DFT results

Calculations on Rb2Li4Gd4S9 [No. 12] with DFT-r2SCAN yield a volume of 23.4 Å³ per atom.

With r2SCAN+U, we obtain for MgFe2O4 (magnesium ferrite) [No. 63] a volume of 9.8 Å³ per atom. As measured, MgFe2O4 (P4122) has a volume of 9.98 Å³/atom (diffraction).

With r2SCAN+rVV10, we obtain for RbSiH [No. 11] a volume of 23.6 Å³ per atom.

Calculations on Cs2AuCl [No. 225] with DFT-PBEsol yield a volume of 35.1 Å³ per atom.

With DFT-r2SCAN, we obtain for Ca3Ir2Si3 [No. 62] a volume of 20.4 Å³ per atom.

With DFT-HSE06, we obtain for SrYF5 [No. 71] a volume of 19.9 Å³ per atom.

Calculations on MgSnO3 (magnesium metastannate) [No. 11] with DFT-r2SCAN yield a volume of 13.1 Å³ per atom.

Calculations on InGeS3 [No. 12] (at 1 GPa) with rev-vdW-DF2 yield a volume of 22.2 Å³ per atom.

Calculations on InGa2N3 [I-4m2] (+3% uniaxial strain along [001]) with DFT-PBEsol yield a volume of 12.8 Å³ per atom.

With DFT-PBEsol, we obtain for TaWMoSi6 [No. 42] a volume of 13.7 Å³ per atom.

Calculations on MgScBi [P4/nmm] with DFT-PBEsol yield a volume of 24.8 Å³ per atom.

With r2SCAN+D3(BJ)-ATM, we obtain for InGa2B2As5 [Imm2] a volume of 19.5 Å³ per atom.